Task: estimate the PBEsol result for rhombohedral C6HfSi5 (R3) (remark: without LO-TO splitting).
Answer: highest phonon wavenumber at q = 0 (without LO–TO splitting) 876 cm^-1

Q: What does r2SCAN+rVV10 give for tetragonal As4GeHg2Si (I-4) (remark: without LO-TO splitting)?
A: The highest phonon wavenumber at q = 0 (without LO–TO splitting) is 373 cm^-1.

Q: What does r²SCAN give for SrTiIrO6 (P312) (remark: without LO-TO splitting)?
A: The highest phonon wavenumber at q = 0 (without LO–TO splitting) is 715 cm^-1.

Q: What does HSE06 give for tetragonal GdNSc2Zn (P4/mmm) (remark: without LO-TO splitting)?
A: The highest phonon wavenumber at q = 0 (without LO–TO splitting) is 439 cm^-1.

Q: What does r²SCAN give for cubic Be4Na10O17Si4 (P-43m) (remark: without LO-TO splitting)?
A: The highest phonon wavenumber at q = 0 (without LO–TO splitting) is 1073 cm^-1.

Q: What does r2SCAN+rVV10 give for orthorhombic Ba5P4 (Pnma) (remark: without LO-TO splitting)?
A: The highest phonon wavenumber at q = 0 (without LO–TO splitting) is 368 cm^-1.

Q: What does r²SCAN give for hexagonal BO3Tl3 (P63/m) (remark: without LO-TO splitting)?
A: The highest phonon wavenumber at q = 0 (without LO–TO splitting) is 1211 cm^-1.

Task: estimate the PBEsol result for MgPd5Hg2 (I4/mmm) (remark: without LO-TO splitting).
Answer: highest phonon wavenumber at q = 0 (without LO–TO splitting) 270 cm^-1

Q: What does HSE06 give for ScZrBi (I4/mmm) (remark: without LO-TO splitting)?
A: The highest phonon wavenumber at q = 0 (without LO–TO splitting) is 232 cm^-1.

Q: What does SevenNet-0 (machine-learned potential) give for MnInAsSe (R3m) (remark: not the ground state; without LO-TO splitting)?
A: The highest phonon wavenumber at q = 0 (without LO–TO splitting) is 200 cm^-1.

Task: estimate the PET-OMat-S (machine-learned potential) result for tetragonal perovskite O3RuSr (I4/mcm) (remark: without LO-TO splitting).
Answer: highest phonon wavenumber at q = 0 (without LO–TO splitting) 627 cm^-1

Q: What does rVV10 give for 2H-SnS2 (P-3m1) (+1.5% shear strain between [0001] and [11-20]) (remark: without LO-TO splitting)?
A: The highest phonon wavenumber at q = 0 (without LO–TO splitting) is 313 cm^-1.
Measurements on unstrained SnS2 (P-3m1) find a highest zone-centre phonon of 339 cm⁻¹ (single crystal, room-temperature far-infrared reflectivity).